rutile SnO2, under biaxial strain of +3.6% in the (110) plane by WC => calculated minimum vertical band gap 0.300 eV; vs observed: unstrained SnO2 (rutile, P42/mnm): band gap = 3.5 eV
pyrochlore Pb2Ta2O7 by HSE06 => calculated minimum vertical band gap 2.620 eV
Al6P2AsSb3 (P3m1), +3% (11-20) biaxial strain, out-of-plane dimension fixed by HISS => calculated minimum vertical band gap 1.116 eV, strain energy per atom 23.36 meV atom⁻¹, mean in-plane stress (negative in compression) 4.718 GPa
Ge2H12B2N2 (P2_1/c), under 3 GPa by evGW0@PBEsol => calculated minimum vertical band gap 5.670 eV
RbSnScF6 (P1) by HSE06 => calculated minimum vertical band gap 6.017 eV
PbHg3TeSe3 (Cm) by HSE06 => calculated minimum vertical band gap 1.559 eV
Cd5Zn2Se7 (R3m) by HSE06 => calculated minimum vertical band gap 1.574 eV
Sn2HfO4 (P42/mbc) by vdW-DF3-opt2 => calculated minimum vertical band gap 1.911 eV
beta-TeO3, -2.4% uniaxial strain parallel to [0001] by r2SCAN => calculated minimum vertical band gap 2.122 eV
PbFI, sheet, +2% uniaxial strain in its plane, at right angles to a shortest lattice vector by rMS-RPBEl => calculated minimum vertical band gap 3.010 eV
BaSiP2O8 (C2/m), under 6 GPa by PBEsol => calculated minimum vertical band gap 5.904 eV
Cd3S2Se (Immm) by HSE06 => calculated minimum vertical band gap 0.720 eV
K2NiF4-type Rb2MgF4 (I4/mmm), +3% uniaxial strain along [100] by PBEsol => calculated minimum vertical band gap 6.482 eV
Hg4As3P5 (P1) by LAK => calculated minimum vertical band gap 1.329 eV
La7YO12 (Pm), under biaxial strain of +1.6% in the (001) plane by B3PW91 => calculated minimum vertical band gap 4.581 eV
BiSeBr (P21/m) by B3LYP => calculated minimum vertical band gap 2.671 eV; vs observed: BiSeBr (Pnma): smallest direct gap = 1.54 eV (film, room-temperature photoluminescence peak)
Sn4S7Te (R3m) by HSE06 => calculated minimum vertical band gap 1.176 eV, hole effective mass mh* harmonically averaged over directions 0.829 m_0, Voigt–Reuss–Hill shear modulus 26.65 GPa, modulus of elasticity (Hill average) 66.08 GPa, elastic tensor component C11 78.08 GPa, elastic tensor component C12 23.07 GPa
In4Ga2Te3Se3 (P3m1) by HSE06+D3 => calculated minimum vertical band gap 1.013 eV
SrCaMg4O6 (C2/m), under biaxial strain of +1.5% in the (001) plane by AM05 => calculated minimum vertical band gap 3.220 eV
B2NP (I-42d), under 6 GPa by PBEsol => calculated minimum vertical band gap 2.192 eV
Au2CdSiS2Se2 (Fmm2) by HSE06 => calculated minimum vertical band gap 0.886 eV
Sr3SnF2 (Cmcm), at 1 GPa by GW (G0W0 from PBEsol) => calculated minimum vertical band gap 1.540 eV, optical transition energy (median) 2.718 eV
ZnCd4S2Se3 (R3m), -2% biaxial strain in the (0001) plane by r2SCAN => calculated minimum vertical band gap 0.999 eV
CsNa2AsSe4 (I-42m), using the CsNa2SbSe4 cell parameters by HSE06 => calculated minimum vertical band gap 2.493 eV